First-principles data

| Compound | Symmetry | System | Method | Remark | Result | observed |
|---|---|---|---|---|---|---|
| Sr2CuTeO6 | I4/m | at 300 K | r2SCAN | - | median free path (heat carriers) 11 nm; median speed (heat carriers) 2.6 km/s; median lifetime (heat carriers) 4.1 ps | - |
| BaSc(AsO4)2 | C2/m | - | r2SCAN | - | electron density of states mass 2.4 m_e; effective density of conduction states at 300 K 9.3e+19 per cm³; distance to the next conduction band of its spin 3.79 eV; distance to the conduction bottom of the other spin 3.33 eV; hole mass 2.5 m_e; hole density of states mass 3.4 m_e | - |
| Sr2Rh5Ga4 | Fmmm | - | r2SCAN | - | colour CIELAB (L*) 77; colour CIELAB (a*) 0.00; colour CIELAB (b*) 5; colour CIELAB (C*) 5 | - |
| melt-quenched amorphous aluminum boron yttrium oxide (B/(Al+B+Y) = 0.22, Y/(Al+B+Y) = 0.22) | - | - | r2SCAN+rVV10 | a learned potential made the glass | density 3.55 g/cm³ | - |
| Cu3AgZn2Sn2S8 | P1 | - | PBEsol | - | volume 20.2 Å³/atom | - |
| ScSe2 | C2/m | - | r2SCAN | - | hole mass (at 5° from [10−1]) 0.50 m_e; hole mass (along b) 1.3 m_e; hole mass (at 7° from [101]) 2.1 m_e | - |
| ZrS2 | R-3m | - | optB88-vdW | - | lowest optical phonon at the zone centre (negative if imaginary) 141.5 cm⁻¹ | - |
| Mn2AuN | P2_1/m | - | r2SCAN | - | shear modulus 47.7 GPa; Young's modulus 127 GPa; Poisson ratio 0.33; density 10.2 g/cm³; hydrostatic bulk modulus 128 GPa; universal anisotropy index 1.3 | - |
| ScAlSi | Cmcm | - | r2SCAN | - | formation energy -0.61 eV/atom | - |
| Gd2S3-type Sc2O3 | Pnma | at 300 K | r2SCAN | - | lattice thermal conductivity (a) 3.7 W/(m K); lattice thermal conductivity (b) 6.4 W/(m K); lattice thermal conductivity (c) 2.4 W/(m K) | Sc2O3 (Ia-3): thermal conductivity = 16.5 W/(m K) (single crystal), thermal conductivity = 16.5 W/(m K) (undoped) |
| Mn4Ta2O9 | Cc | - | HSE06 | - | calculated band gap 3.99 eV | Mn4Ta2O9 (P-3c1): band gap = 3.5 eV (powder, UV-vis diffuse reflectance) |
| Nb2SiB | P6_3/mmc | - | LDA | - | density of states within about 0.4 eV of the Fermi level 0.431 states/eV per atom | - |
| ZnIn3PSe4 | P1 | - | r2SCAN | - | formation energy -0.67 eV/atom | - |
| YIrInGa4 | P4/mmm | - | PBEsol | - | volume 18.6 Å³/atom | - |
| Cu2TiIn | P6_3/mmc | - | r2SCAN | - | nearest neighbours (Cu–Cu) 2.39 Å; nearest neighbours (Cu–In) 2.59 Å; nearest neighbours (Cu–Ti) 2.65 Å | - |
| C12H12Br2CdN2 | C2/c | - | r2SCAN+rVV10 | - | energy above hull 150 meV/atom; cohesive energy 4.79 eV/atom; density 2.32 g/cm³ | - |